Calculated properties

crystal	space group	system	expt.	method	remark	result
CaEu₃Se₄	Cmmm, #65	-	-	r2SCAN+U, with Eu²⁺ and U = 5 eV	-	position of the lowest unoccupied 4f level (r2SCAN+U) 10.7 eV; r2SCAN+U energy of the highest occupied 4f state 0.4 eV
YCuTe₂	P6₃mc, #186	-	YCuTe2 (low-temperature trigonal, P-3m1): band gap = 0.6 eV (ceramic)	HSE06+D3	-	theoretical Eg 1.06 eV
La₂Mg₃Bi₄	P3̄m1, #164	-	-	r2SCAN+rVV10	-	E_f -0.73 eV/atom
TaMo₂SbS₆	C2/m, #12	-	-	HSE06 with spin-orbit coupling	-	HSE06+SOC band gap 0.25 eV; topologically nontrivial band gap calculated with HSE06 0.25 eV
KSr₂Cu₂Cl₂	P6̄m2, #187	-	-	DFT (r2SCAN)	-	volume 27.2 Å^3/atom
TiMo	Cmme, #67	-	-	DFT (PBEsol)	-	volume 15.8 Å^3/atom
KYTe₂	R3̄m, #166	Sb_{Te} center	-	r2SCAN+rVV10	-	room-temperature emission bandwidth 0.31 eV; defect Huang-Rhys factor S 18.9
2H-LiNbS₂	-	-1% uniaxial strain along [0001]	-	DFT (PBEsol)	without LO-TO splitting	maximum zone-center phonon frequency (no LO-TO splitting) 477 cm⁻¹
MoRuRhAl	P4mm, #99	-	-	PET-OMat-S (machine-learned potential)	without LO-TO splitting	maximum zone-center phonon frequency (no LO-TO splitting) 330 cm⁻¹
Sr₂LaVO₆	Cmc2₁, #36	-	-	DFT (r2SCAN)	-	lowest antisite pair formation energy 0.57 eV
BiF₅	P4/nbm, #125	-	-	r2SCAN+D4	-	total magnetic moment per atom 0.00 μB per atom
Li₃TlCl₆	P3̄1c, #163	-	-	r2SCAN+rVV10	-	total magnetic moment per atom 0.00 μB per atom
Ni2SiP	Pmn21	-	-	DFT (PBEsol)	-	density 6.20 g/cm³; density of states at the Fermi level 0.46 per eV per atom
GaAlPSb	Pmm2	-2.4% uniaxial strain along [010]	-	PET-OMat-S (machine-learned potential)	-	volume 24.9 Å^3/atom
CoMn(TeO₃)₂	Cm, #8	-	-	r2SCAN+U	-	total magnetic moment per atom 0.00 μB per atom
CdReCO6	P-1	-	-	DFT (r2SCAN)	-	electronic part of the relative permittivity (εel) 2.75; lowest zone-center optical phonon frequency 31 cm⁻¹; highest zone-centre vibrational frequency including the LO shift 1677 cm⁻¹
d-type KCuF₃	-	-	KCuF3 (I4/mcm): volume = 13.48 Å³/atom (diffraction)	DFT (r2SCAN)	-	volume 13.3 Å^3/atom
CuZn₂InSe₄	I4̄2m, #121	-	-	r2SCAN+rVV10	-	E_f -0.68 eV/atom
Li₁₅Cu₈Sn₆	R3̄m, #166	-	-	DFT (r2SCAN)	-	optical transmission window width above the lowest-energy plasmon 0.00 eV; photon-energy span of the hyperbolic band 0.27 eV; C* 25; color coordinate L* 75; red–green coordinate a* -6; CIELAB yellow-blue coordinate b* 24
CsRbTe	Pnma, #62	-	-	r2SCAN+rVV10	-	total magnetic moment per atom 0.00 μB per atom
ReP	P2₁3, #198	-	ReP (phase not stated): density = 12 g/cm³	DFT (PBE)	-	density 12.56 g/cm³; signed distance to the hull of all other phases (positive above) 82 meV atom⁻¹; E_coh 5.95 eV/atom
TlLuSe₂	P3̄m1, #164	-	-	r2SCAN+rVV10	-	E_f -1.51 eV/atom
Li₂B₂S₅	Cmcm, #63	-	volume = 19.45 Å³/atom (diffraction)	DFT (r2SCAN)	-	volume 19.8 Å^3/atom
CdCN2	R-3m	at 10 GPa	-	DFT (PBEsol)	-	relative volume change -8.670 %